Calculated properties

Zn3Ga4Al (R-3m) was studied in r²SCAN, where its ΔE_f equals 0.18 eV atom⁻¹.

Within r2SCAN+rVV10, TlPaCl6 (C2/m) is found to have a ΔE_f of -1.96 eV atom⁻¹.

Within PBEsol, GaAlPSb (Pmc21) is found to have a ΔE_f of -0.25 eV atom⁻¹.

Within vdW-DF-cx, BiCu3S3 (P212121) (remark: it relaxed far from the starting structure) is found to have a ΔE_f of -0.24 eV atom⁻¹. In the lab, it shows a formation enthalpy of -209.9 kJ/mol, or -0.3108 eV/atom (powder, 298 K, EMF with solid electrolyte).

CsPbSiO3F (P-6m2) was studied in RPA@r2SCAN, where its ΔE_f equals -2.18 eV atom⁻¹.

Within r²SCAN, KPdZrF7 (Pnna) is found to have a ΔE_f of -3.09 eV atom⁻¹.

Within r2SCAN+rVV10, Na2IrBr6 (P-31m) is found to have a ΔE_f of -0.92 eV atom⁻¹.

Ti10Sn3Sb3 (P-62m) was studied in r2SCAN+rVV10, where its ΔE_f equals -0.50 eV atom⁻¹.

Within PBEsol, TbCuAs2 (P4/nmm) is found to have a ΔE_f of -0.88 eV atom⁻¹.

Within r2SCAN+rVV10, GeSe (I4/m) is found to have a ΔE_f of -0.11 eV atom⁻¹. In experiments on GeSe (Pnma), the formation enthalpy is -50.3 kJ/mol (298.15 K, fluorine combustion calorimetry).

Within HSE06, MgTa2O6 (Pnma) is found to have a ΔE_f of -2.91 eV atom⁻¹.

HfZrSi (P63/mmc) was studied in r2SCAN+rVV10, where its ΔE_f equals -0.60 eV atom⁻¹.